Simulation summary

Compound  Symmetry  Case  lab value  Functional  Remark  Static dielectric constant ε_0
CaO6PtSr3  R-3c  -  -  r²SCAN  -  12.4
Al2PSb  Pmc2_1  [001] axis strained uniaxially by -1.2%  -  r²SCAN  doubtful  10.9
AsGeTe  Pnna  -  -  r²SCAN and r²SCAN+rVV10  -  12.2
Ga2S3  Imm2  -  Ga2S3 (γ, F-43m): static permittivity 7.5 (298 K, infrared reflectivity)  r²SCAN  -  9.0
NdP3O9·3H2O  P-6  -  -  r²SCAN  -  6.2
SrIrO4  C2/c  -  -  PBEsol+U  -  16.9
Cl6GeNa2Pb  R3  -  -  GGA-PBEsol  doubtful  27.9
ZnInON  Pmc21  -  -  r²SCAN  -  13.2
CuMn2O12P3  P-1  -  -  r²SCAN+U and PBEsol+U  -  10.7
F6MoNa  C2/m  -  -  r²SCAN+U and HSE06  has imaginary modes  4.2
Ba2O6SSr  Fm-3m  -  -  r²SCAN  -  15.4
beta-Li2O4S  -  -  -  r²SCAN  -  4.4
BaS2Zn  R-3m  -  -  GGA-PBEsol  -  6.4
AsCoHO5Sr  P2_12_12_1  -  -  r²SCAN+U and HSE06  -  8.3
K2NiF4-type Ba2O4Zr  -  external pressure of 9 GPa  -  r²SCAN+D3(BJ)  -  25.4
CaFe2O4-type BaHo2O4  -  -  -  r²SCAN  -  17.7
Bi3S6Y  P2_1/m  -  -  r²SCAN and r²SCAN+rVV10  -  33.9
BaCo(SeO3)2  Pnma  -  -  r²SCAN+U and HSE06  -  9.2
Al2GaTe3  C2/m  -  -  r²SCAN and r²SCAN+rVV10  -  9.2
CsH3Li2O3  P2_1/m  -  -  r²SCAN  -  7.9
STe4Zn5  I-4  -  -  SG4  -  11.2
InKS2  P3m1  -  -  GGA-PBEsol  -  11.3
SSe2TeZn4  I-42m  -  -  GGA-PBEsol  doubtful  10.5
LiMgO4V  Cmcm  external pressure of 5 GPa  LiMgO4V (Cmcm) at ambient pressure: static permittivity 9.1 (microwave dielectric measurement)  GGA-PBEsol  -  8.8
bütschliite C2CaK2O6  -  -  -  r²SCAN  -  6.5
olivine-type GeLuNaO4  -  -  -  r²SCAN  -  8.3
Be2SSe  I-42d  -  -  r²SCAN  -  7.3
rock-salt NaCl  Fm-3m  -  static permittivity 6.12 (298 K, DC)  r²SCAN  -  5.5
Al2TiO5  Cmc21  -  -  r²SCAN  -  14.5
C13H11Br2N2Sb  Cm  external pressure of 2 GPa  -  r²SCAN  -  5.3
Cu3O4Ti  P2/m  -  -  r²SCAN+U and HSE06  -  24.9
AgF2O2Ta  P2_1/m  -  -  r²SCAN  -  13.4